Calculated properties

We ran rev-vdW-DF2 on Th7Rh3 (No. 186) and found that its lattice constant a is 9.980 Å and its lattice constant c is 6.252 Å. Experiment gives it a = 10.031, c = 6.287 Å (D102).

We ran SevenNet-l3i5 (machine-learned potential) on HfTiRhAg3 (No. 99) and found that its elastic constant C44 is 52.63 GPa and its Poisson's ratio (Hill average) is 0.407.

When the (100) surface of Zr2TiPd4As4 (Pm) (ending in Ti over Pd) is calculated with r²SCAN, the work function is 3.4 eV.

When a-Si0.58Al0.42O1.131N0.44 is calculated with r²SCAN (remark: a learned potential made the glass), the static dielectric constant is 7.313.

When RbCuF3 (No. 140) (T = 300 K) is calculated with r²SCAN, the cubic forces at classical thermal displacements percent of harmonic is 26, the four phonon percent of heat carrying phonons scattering is 15 and the tunnelling percent of conductivity is 11.

When C9H5N (No. 2) (under an applied pressure of 1.5 GPa) is calculated with r²SCAN+D3(BJ) (remark: doubtful), the mean electron effective mass is 2.54 m_e.

We ran r²SCAN on Ti4AlC3 (P63/mmc) and found that its shear modulus is 149 GPa, its Young's modulus is 352 GPa, its Poisson ratio is 0.18, its density is 4.38 g/cm³, its hydrostatic bulk modulus is 182 GPa and its universal anisotropy index is 0.04.

When AgCrZrS4 (No. 3) is calculated with r²SCAN, the nearest neighbours (Cr–S) is 2.43 Å, the nearest neighbours (Zr–S) is 2.51 Å and the nearest neighbours (Ag–S) is 2.57 Å.

When SrHf(BO3)2 (R-3) is calculated with r²SCAN, the rms displacement along one axis at 298 K (Sr) is 0.093 Å, the rms displacement along one axis at 298 K (Hf) is 0.068 Å, the rms displacement along one axis at 298 K (B) is 0.078 Å and the rms displacement along one axis at 298 K (O) is 0.095 Å.

We ran r²SCAN on the (010) double perovskite Ca2FeReO6 surface (top layer half a plane of O, then half a plane of O, Ca, O, FeRe, O, Ca, 2 O, 2 O and Ca) and found that its outer atoms move out from slab middle (O) is -0.17 Å.

When a Mg monovacancy in MgZnSe2 (No. 156) (optimal growth conditions for forming the defect) is calculated with r²SCAN+rVV10 with HSE06 band edges, the formation energy with Fermi level at valence band top (charge +3) is 1.24 eV, the formation energy with Fermi level at valence band top (charge +2) is 1.27 eV, the formation energy with Fermi level at valence band top (charge -1) is 2.93 eV and the formation energy with Fermi level at valence band top (charge -2) is 4.49 eV.

We ran HSE06 with spin–orbit coupling on n-type carriers in half-Heusler LiAlGe and found that its Seebeck coefficient at 300 K (doping 1e+18 per cm³) is -426 μV/K, its Seebeck coefficient at 300 K (doping 1e+19 per cm³) is -234 μV/K and its Seebeck coefficient at 300 K (doping 1e+20 per cm³) is -80 μV/K.

When NaTl-type LiZn is calculated with r²SCAN, the states at the Fermi level is 0.29 per eV per atom.

We ran r²SCAN on ScNbO4 (No. 88) and found that its vibrational free energy (50 K) is 70 meV/atom, its vibrational free energy (100 K) is 69 meV/atom, its vibrational free energy (200 K) is 60 meV/atom, its vibrational free energy (298 K) is 45 meV/atom, its vibrational free energy (600 K) is -38 meV/atom and its vibrational free energy (1000 K) is -202 meV/atom.

We ran r²SCAN on SrMgF4 (No. 63) and found that its bulk over shear modulus is 1.71, its longitudinal sound speed is 5.20 km/s, its transverse sound speed is 2.98 km/s, its mean sound speed is 3.31 km/s, its Debye temperature is 414 K and its minimum lattice thermal conductivity is 1.1 W/(m K).

When V6Zn2C (No. 139) is calculated with r²SCAN, the density of states within about 0.2 eV of the Fermi level is 0.597 states/eV per atom, the shear modulus (Hill average) is 84.26 GPa, the Young's modulus (Hill average) is 220.7 GPa, the Poisson's ratio (Hill average) is 0.310, the longitudinal speed of sound in a polycrystal is 6.832 km/s and the transverse speed of sound in a polycrystal is 3.587 km/s.

We ran SevenNet-l3i5 (machine-learned potential) on Ti6CoPd (No. 139) (remark: doubtful: it relaxed to a cell whose proportions differ from the given one's by over 8%) and found that its lowest optical phonon at the zone centre (negative if imaginary) is 61.18 cm⁻¹.

We ran r²SCAN on AgMn(SeO4)2 (No. 2) and found that its distance to the next valence band of its spin is 0.63 eV.

We ran r²SCAN on Cu3Sb (Fm-3m) and found that its volume is 15 Å³/atom.

When Ni6PdPt3 (P21/m) is calculated with r²SCAN, the states at Fermi level with spin-orbit coupling is 0.93 per eV per atom.

We ran r²SCAN with spin–orbit coupling on holes in Bi3SbTe6 (P21/m) (remark: The undoped crystal's own electrons and holes change the coefficient by 10 μV/K or more up to 10¹⁹ per cm³ at 600 K and up to 10²⁰ at 900 K, and the second set's often at heavier doping and lower temperature too. Those values, of which some even have their sign reversed, hang on the gap, and on giving electrons and holes the same relaxation time. r2SCAN usually makes a gap too narrow. HSE06 gives these bands a gap of 0.48 eV) and found that its Seebeck coefficient at 900 K (doping 1e+20 per cm³) is 204 μV/K and its Seebeck coefficient at 900 K (doping 1e+21 per cm³) is 121 μV/K.

When K2NiF4-type Rb2ZnF4 (No. 139) is calculated with PET-MAD-S 1.6 (machine-learned potential), the volume is 17 Å³/atom.

When the (11-21) YIr3Ga2 surface (No. 191) (top layer half a plane of Ir, then YIr2Ga2) is calculated with r²SCAN, the tensile surface stress averaged over directions is 2.0 N/m.

When KLiAgPS4 (No. 82) is calculated with HSE06, the calculated least direct gap is 2.98 eV and the calculated band gap with spin-orbit coupling is 2.97 eV.

When K incorporated on the Ba sublattice in BaPdTeO6 (No. 149) is calculated with r²SCAN with HSE06 band edges (remark: further charges may be stable), the zero phonon line (electron capture at charge 0) is 2.69 eV, the relaxation energy (electron capture at charge 0) is 0.54 eV, the mean phonon energy (electron capture at charge 0) is 57 meV, the lower bound on the Huang Rhys factor (electron capture at charge 0) is 9.4, the classical barrier to nonradiative capture (electron capture at charge 0) is 2.16 eV and the emission peak if radiative (electron capture at charge 0) is 2.16 eV.

When KNaPuCl6 (No. 8) ((001)-plane biaxial strain: +1%) is calculated with GGA-PBEsol, the net magnetic moment is 0.4 μB/atom.

We ran r²SCAN on Dy2OS2 (No. 62) (remark: 4f levels left out) and found that its energy above hull is 12 meV/atom and its density is 6.78 g/cm³.

When Cu4Mo5O17 (P-1) is calculated with r²SCAN, the gap slope with pressure is -19.7 meV/GPa, the calculated gap slope with log volume is 1.64 eV and the hydrostatic bulk modulus is 82.9 GPa.

When B11 TiAu (No. 129) (+1.6% [001] uniaxial strain) is calculated with r²SCAN, the lattice constant a is 3.306 Å, the lattice constant c is 6.185 Å, the density is 12.03 g/cm³, the mean distance to the nearest neighbour is 2.719 Å, the shortest distance from Ti to its first shell of neighbours is 2.719 Å and the longest distance from Ti to its first shell of neighbours is 3.306 Å. When unstrained TiAu (P4/nmm) is measured, a = 3.335, c = 6.028 Å.

When substitutional Sb on the Ge site at the NiGe(010)/Ge(001) interface (0.78×10¹⁴/cm²) is calculated with r²SCAN (remark: the Fermi level reaches a band edge; an idealized interface; this method failed its lab check), the shift of the electron barrier (doped less clean) is -0.06 eV.

When Sr3Ir2Ge4 (No. 12) is calculated with r²SCAN, the colour CIELAB (L*) is 70, the colour CIELAB (a*) is -2, the colour CIELAB (b*) is 2 and the colour CIELAB (C*) is 2.

When Y2TiRh2 (No. 15) is calculated with r²SCAN, the plasma frequency is 1.74 eV, the rms Fermi velocity is 1.77 ×10⁵ m/s, the resistivity times mean free path is 31.6 ×10⁻¹⁶ Ω m², the lowest plasma frequency is 1.57 eV, the highest plasma frequency is 1.98 eV and the resistivity times mean free path along best axis is 24.7 ×10⁻¹⁶ Ω m².